Computed values

Compound, Space group, Case, Theory, Atomic volume [A^3/atom], observed
omega-niobium metal, "P6/mmm, #191", -, SCAN, 18.2, Nb (Im-3m): volume 18.07 Å³/atom (diffraction)
B33 NiTi, "Cmcm, #63", "biaxial ε_∥ = -1%, (001) plane", HSE06, 13.3, unstrained NiTi (P21/m): volume 13.69 Å³/atom (diffraction)
NiSiO4, "Cm, #8", -, r2SCAN+U, 12.3, -
LiMgNiZn3, "R3m, #160", -, HSE06, 15.1, -
europium(III) oxybromide (EuOBr), "P4/nmm, #129", -, MACE-MPA-0 (machine-learned potential), 23.2, volume 20.57 Å³/atom (diffraction)
AlGa3Se6, P1, -, PBEsol+D3(BJ), 23.4, -
Ga7N2P5, I-4m2, -, r2SCAN, 17.4, -
V, Im-3m, -0.75% uniaxial strain along [111], AM05, 12.9, unstrained V (Im-3m): volume 13.86 Å³/atom (diffraction)
PdPtTeS, "P4_22_12, #94", -, HSE06, 20.9, -
Co6Al, R-3, at 6 GPa, r2SCAN, 10.9, -
NaAgIn2S4, "I-4, #82", -, PBEsol+D3, 24.8, -
marcasite-type ruthenium ditelluride, -, -, r2SCAN, 23.1, volume 22.66 Å³/atom (diffraction)
Ca2LaIrO6, "P2_1/c, #14", -, r2SCAN, 13.7, -
Zr3RuOs2B3, "Pmma, #51", -, r2SCAN, 13.3, -
K2PdS2, Cmc21, -, r2SCAN, 24.9, -
spinel cadmium indium oxide, -, "biaxial ε_∥ = -2.4%, (111) plane", r2SCAN, 13.5, unstrained CdIn2O4 (Fd-3m): volume 13.75 Å³/atom (diffraction)
Ta4Nb3W, Pmna, -, r2SCAN, 17.7, -
ScRuCu4, "F-43m, #216", -, r2SCAN, 13.2, -
Ru5RhPt2, "P3m1, #156", [11-20] axis strained uniaxially by +0.75%, PET-OMAD-S (machine-learned potential), 13.8, -
C7H8N4O, "P2_1, #4", -, r2SCAN+D3(BJ), 9.2, -
SrPd2InGe, "P4/nmm, #129", -, r2SCAN, 21.3, -
RbCuSb2Se4·H2O, "Pnma, #62", -, r2SCAN, 22.2, -
FeRuIr3, "C2/m, #12", -, r2SCAN, 13.7, -
Po, R-3m, -, r2SCAN+rVV10, 36.4, volume 36.61 Å³/atom (diffraction)